First-principles data

CsCl-type TlF (space group Pm-3m) by DFT-PBE → theoretical E<sub>gap</sub> 1.85 eV
SnPbF<sub>8</sub> (space group C2/c) by hybrid DFT (HSE06) → theoretical E<sub>gap</sub> 3.64 eV
NaS<sub>2</sub>O<sub>3</sub> (space group C2) by hybrid DFT (HSE06) → theoretical E<sub>gap</sub> 4.50 eV
Re<sub>6</sub>Ba<sub>16</sub>O<sub>37</sub> (space group C2/m) by hybrid DFT (HSE06) → theoretical E<sub>gap</sub> 2.58 eV
KAl4O6I (space group P6/mmm) by HSEsol → theoretical E<sub>gap</sub> 2.67 eV
Nb2Hf2C3 (space group I4/mmm), on the lattice of Nb2W2C3 by optB88-vdW → theoretical E<sub>gap</sub> 0.00 eV
Cd3ZnO4 (space group P1) by DFT (r2SCAN) (remark: doubtful: the cells may differ in a second way, such as a distortion that only some of them made, so their differences needn't come from the stated change) → theoretical E<sub>gap</sub> 0.25 eV; vs measured: Cd3ZnO4 (alloy, Fm-3m): optical gap 2.8 eV
NbMgCsO<sub>4</sub> (space group F-43m) by hybrid DFT (HSE06) → theoretical E<sub>gap</sub> 5.57 eV
SnNaAs (space group P6<sub>3</sub>mc) by GW (G0W0 from PBE) → theoretical E<sub>gap</sub> 0.57 eV; vs measured: band gap 0.65 eV (powder, diffuse reflectance)
cubic strontium fluoride (space group Fm-3m), 3 GPa by revPBE → theoretical E<sub>gap</sub> 7.57 eV
Na2Te (space group Fm-3m) by r²SCANh → theoretical E<sub>gap</sub> 3.18 eV
Rb2NaFeF6 (space group Fm-3m) by DFT (r2SCAN) → theoretical E<sub>gap</sub> 2.82 eV
TiLi<sub>2</sub>N<sub>2</sub> (space group P-3m1) by hybrid DFT (HSE06) → theoretical E<sub>gap</sub> 1.88 eV
berndtite (tin disulfide) (space group P-3m1), biaxial ε<sub>∥</sub> = -0.5%, (0001) plane by PBE0@PBE → theoretical E<sub>gap</sub> 2.79 eV; vs measured: SnS2 (P-3m1): band gap 2.1 eV (n-type)
GeSiC<sub>2</sub> (space group R3m), biaxial ε<sub>∥</sub> = +3%, (0001) plane by PBE0@PBE → theoretical E<sub>gap</sub> 2.02 eV
HfNb<sub>2</sub>C (space group P6<sub>3</sub>/mmc) by DFT (r2SCAN) → theoretical E<sub>gap</sub> 0.00 eV
BeCuLiSi (space group F-43m) by DFT (r2SCAN) → theoretical E<sub>gap</sub> 0.00 eV
Mg<sub>2</sub>BaS<sub>3</sub> (space group Cc) by hybrid DFT (HSE06) → theoretical E<sub>gap</sub> 3.67 eV
VH<sub>2</sub>BO<sub>5</sub> (space group P-1) by hybrid DFT (HSE06) → theoretical E<sub>gap</sub> 4.45 eV
AuLu<sub>3</sub>SiS<sub>7</sub> (space group P6<sub>3</sub>) by r²SCANh → theoretical E<sub>gap</sub> 2.96 eV
hafnon (hafnium silicate), 12 GPa by WC → theoretical E<sub>gap</sub> 5.44 eV; vs measured: HfSiO4 (amorphous) at ambient pressure: band gap 6.0 eV
zinc-blende ZnO by GW (G0W0 from PBE) → theoretical E<sub>gap</sub> 1.52 eV; vs measured: band gap 3.27 eV (zinc blende)
FeCuCa<sub>2</sub>O<sub>6</sub> (space group R-3) by r²SCAN+U → theoretical E<sub>gap</sub> 0.11 eV
GaPtLi<sub>2</sub> (space group F-43m), biaxial ε<sub>∥</sub> = -1.5%, (110) plane by optB88-vdW → theoretical E<sub>gap</sub> 0.00 eV